Computed values

| compound | space group | case | experiment | functional | remark | result |
|---|---|---|---|---|---|---|
| AlAsSiS | P3m1 | - | - | rMGGAC | - | electron effective mass 0.60 electron masses |
| Sc4Pd2AuGa | R-3m, No. 166 | - | - | r2SCAN meta-GGA | - | mean Bader charge (Sc) 1.58 e; mean Bader charge (Pd) -1.63 e; mean Bader charge (Au) -1.85 e; mean Bader charge (Ga) -1.21 e |
| Mo4AlC2As | P-6m2 | - | - | DFT-LDA | doubtful: it includes the strain energy of another functional's geometry | formation energy -0.16 eV per atom |
| Bi4Si3O12(110) (I-43d)/Hf2N2S(01-11) (P-3m1) | - | - | - | r2SCAN+rVV10 | - | work of separation 0.75 J/m²; shortest distance across 2.23 Å; interface dipole -0.35 eV |
| NiPtGe2 | Pmn21, No. 31 | - | - | r2SCAN meta-GGA | - | volume 15.0 Å³ per atom |
| Li2TlAsS4 | I-42m, No. 121 | - | - | r2SCAN meta-GGA | - | energy above hull 5 meV/atom; cohesive energy 3.25 eV/atom; density 3.86 g/cm³; formation energy with spin-orbit coupling -0.741 eV/atom |
| Mn2NiN | P63/mmc | - | - | r2SCAN meta-GGA | - | permittivity at 633 nm (ε1) -2.3; permittivity at 633 nm (ε2) 21 |
| ordered Mg0.5Cd0.5O | R3m, No. 160 | - | - | r2SCAN meta-GGA | - | lowest optical phonon at the zone centre (negative if imaginary) 88.00 cm⁻¹ |
| YbCo5P3 | Pnma, No. 62 | - | - | r2SCAN meta-GGA | - | mean Bader charge (Yb) 1.47 e; mean Bader charge (Co) 0.12 e; mean Bader charge (P) -0.68 e |
| AgCu2PS4 | I-42m | interstitial Cu | - | r2SCAN with HSE06 band edges | further charges may be stable | zero phonon line (hole capture at charge -1) 1.85 eV; relaxation energy (hole capture at charge -1) 0.32 eV; mean phonon energy (hole capture at charge -1) 27 meV; lower bound on the Huang Rhys factor (hole capture at charge -1) 11.8; classical barrier to nonradiative capture (hole capture at charge -1) 1.81 eV; emission peak if radiative (hole capture at charge -1) 1.53 eV |
| WS2 | R-3m | - | WS2 (P63/mmc): formation enthalpy = -62 kcal/mol (298 K) | r2SCAN+D3(BJ) | - | formation energy -0.68 eV per atom |
| Sr2MgCrN4 | Pmmn, No. 59 | conduction electrons | - | HSE06 + SOC | - | highest power factor over relaxation time (300 K) 8.2 ×10¹⁰ W/(m K² s); highest power factor over relaxation time (600 K) 17 ×10¹⁰ W/(m K² s); highest power factor over relaxation time (900 K) 26 ×10¹⁰ W/(m K² s) |
| SrNb2Ir2 | I4/mmm, No. 139 | - | - | r2SCAN meta-GGA | - | interband ε2 (0.5 eV) 32; interband ε2 (0.75 eV) 41; interband ε2 (1 eV) 31; interband ε2 (1.25 eV) 18; interband ε2 (1.5 eV) 16; interband ε2 (2 eV) 14 |
| Mg6CoO8 | Fm-3m, No. 225 | - | - | r2SCAN+U | - | electron effective mass 3.70 electron masses |
| YAgS2 | P-421m, No. 113 | - | - | r2SCAN meta-GGA | signs depend on the cell's orientation | piezoelectric stress coefficient (e14) 0.10 C/m²; piezoelectric stress coefficient (e36) -0.30 C/m² |
| Ba5Sb2OS | P4/mmm, No. 123 | - | - | r2SCAN+rVV10 | - | formation energy -1.89 eV per atom |
| LaGa(PO4)2 | P-3 | - | - | r2SCAN meta-GGA | - | energy above hull 40 meV/atom; cohesive energy 5.79 eV/atom; density 4.67 g/cm³ |
| KCuZrSe3 | Cmcm | - | - | r2SCAN meta-GGA | - | gap slope with pressure -10.2 meV/GPa; calculated gap slope with log volume 0.34 eV; calculated least direct gap slope with log volume 0.34 eV; hydrostatic bulk modulus 33.3 GPa |
| Mg2CdS2Se(100) slab | Cmc21, No. 36 | 12.3 Å thick film | - | HISS | - | calculated smallest direct gap 4.017 eV |
| ZnIn2GaSn2 | Ibam, No. 72 | - | - | r2SCAN meta-GGA | - | electrons per atom (filled shells, Ga 4s) 1.4; band centre from the Fermi level (filled shells, Ga 4s) -5.39 eV; electrons per atom (filled shells, Ga 4p) 1.9; band centre from the Fermi level (filled shells, Ga 4p) -4.14 eV; electrons per atom (filled shells, Sn 5s) 1.5; band centre from the Fermi level (filled shells, Sn 5s) -7.13 eV |
| SrAl2C2 | P-3m1, No. 164 | - | - | DFT-LDA | - | lowest optical phonon at the zone centre (negative if imaginary) 146.1 cm⁻¹ |
| Ti2Pd3Al | Cmmm, No. 65 | - | - | r2SCAN meta-GGA | - | field gradient Vzz (Al) 0.55 ×10²¹ V/m²; field gradient's asymmetry (Al) 0.05; quadrupole coupling size (Al) 1.96 MHz; highest NQR line (Al) 0.589 MHz |
| Ge6SiC(010) slab | Cm, No. 8 | 7.5 Å thick film | - | HSE06 hybrid DFT | - | calculated band gap 0.48 eV |
| LaPd3B | P4mm, No. 99 | - | LaPd3B (Pm-3m): volume = 15.13 Å³/atom (diffraction) | r2SCAN meta-GGA | - | volume 16.6 Å³ per atom |
| ordered CoSn0.25Si1.75 | P-43m, No. 215 | - | - | LAK | - | density of states within about 0.4 eV of the Fermi level 0.320 states/eV per atom |
| BaCa2NP | P4/mmm, No. 123 | at 1.5 GPa | - | TPSS | - | volume 24.2 Å³ per atom |
| ZnMnAl4Se8 | C2, No. 5 | for T = 300 K | - | r2SCAN meta-GGA | - | lattice thermal conductivity (a) 6.4 W/(m K); lattice thermal conductivity (b) 8.0 W/(m K); lattice thermal conductivity (c) 6.2 W/(m K) |
| Fr2LiSbBr6 | Fm-3m, No. 225 | - | - | r2SCAN + SOC | - | valence spin splitting 0.00 meV; valence spin splitting coefficient α 0.00 eV Å; conduction spin splitting 0.00 meV; conduction spin splitting coefficient α 0.00 eV Å |
| La2ScAl | P21/m | - | - | r2SCAN meta-GGA | - | plasma frequency 2.12 eV; rms Fermi velocity 2.05 ×10⁵ m/s; resistivity times mean free path 24.7 ×10⁻¹⁶ Ω m²; lowest plasma frequency 1.78 eV; highest plasma frequency 2.27 eV; resistivity times mean free path along best axis 21.9 ×10⁻¹⁶ Ω m² |
| Cd2GeO4 | Fddd | - | Cd2GeO4 (Pnma): volume = 13.54 Å³/atom (diffraction) | r2SCAN meta-GGA | - | volume 13.3 Å³ per atom |
| wallisite (TlPbCuAs2S5) | - | spin polarisation off | TlPbCuAs2S5 (wallisite, P-1): density = 5.71 g/cm³ (calculated from X-ray cell) | r2SCANh | - | calculated least direct gap 2.21 eV; density 5.40 g/cm³ |
| Ag2AlBSe4 | I-4, No. 82 | Al vacancy defect (Vac_Al) | - | r2SCAN with HSE06 band edges | further charges may be stable | transition level above valence band (+2/+1) 0.40 eV; transition level below conduction band (+2/+1) 1.97 eV |